Compound	Space group	Case	Method	Remark	Result
Mn2TiO6	Pnc2, orthorhombic	-	r2SCAN+U	-	highest magnetic moment on any atom 2.56 Bohr magnetons; magnetization 0.00 T; E(lowest non-FM order) − E(FM) -7 meV per magnetic atom
SrSc2Pt3	P4/mmm, tetragonal	(001) face	r2SCAN meta-GGA	-	work function 2.21 eV
RbAuTe	P63/mmc	-	r2SCAN+rVV10	-	ΔEf -0.74 eV atom⁻¹
NaMg(SO4)F	C2/c	-	r2SCAN meta-GGA	-	shear modulus 39.5 GPa; Young's modulus 99.1 GPa; Poisson ratio 0.25; density ρ 2.95 g/cc; bulk modulus (K) 65.2 GPa; elastic anisotropy index Aᵁ 0.69
Hf3Cu4Si2	P-62m, hexagonal	-	DFT (PBEsol)	-	density ρ 10.60 g/cc; energy relative to competing phases -23 meV/atom; electronic DOS g(EF) 0.35 per eV per atom
clinopyroxene MgGeO3	C2/c	-	a hybrid's calculation of manganese's light (HSE06 ΔSCF on r2SCAN+U's structure, scaled to measurement)	-	emission energy Eem of Mn²⁺ 1.811 eV
Sr3CrO5	I4/mcm	-	r2SCAN+U	has imaginary modes; without LO-TO splitting	highest-frequency Γ mode without LO–TO splitting 797 1/cm
Sn2OF5	C2/m, monoclinic	(11-1) face, F termination above F, F, Sn and F, from the bulk band edges	HSE06 hybrid DFT	-	surface ionization potential (IP) 9.71 eV
V2Rh	C2/m, monoclinic	-	r2SCAN meta-GGA	-	mean V–neighbor distance (8 nearest neighbors) 2.578 Å
Mg3Nb2O8	Cmce, orthorhombic	neutral Nb monovacancy (V_Nb), niobium chemical potential at its upper limit	r2SCAN meta-GGA	-	E_form 13.99 eV
V2Se3	R-3c, rhombohedral	-	PBEsol+DMFT	not the ground state	maximum PM-phase persistent d-shell moment 1.152 Bohr magnetons; largest instantaneous d-shell moment m_inst 2.132 Bohr magnetons; quasiparticle mass renormalisation 2.454
hexagonal Si3N4(10-10)/SrMg2Sb2(10-11) heterostructure	-	-	r2SCAN+rVV10 with HSE06 band edges	-	valence band offset Ev(Si3N4) − Ev(SrMg2Sb2) -2.28 eV; conduction band offset Ec(Si3N4) − Ec(SrMg2Sb2) 2.21 eV
VAl5	P6_322, hexagonal	-	r2SCAN meta-GGA	-	bulk modulus 104 GPa
Ba2CeReO6	C2/m	-	r2SCAN+U	-	magnitude of CQ(Re) 23.3 MHz; highest Re NQR frequency 6.84 MHz
LiZrRhPb	F-43m, cubic	-	PET-OMAD-S+D3(BJ) (machine-learned potential)	-	bulk modulus 135 GPa
Hf2Ir	P4/mmm, tetragonal	-	HSE06 hybrid DFT	-	DOS within ~0.2 eV of EF 0.669 states/eV per atom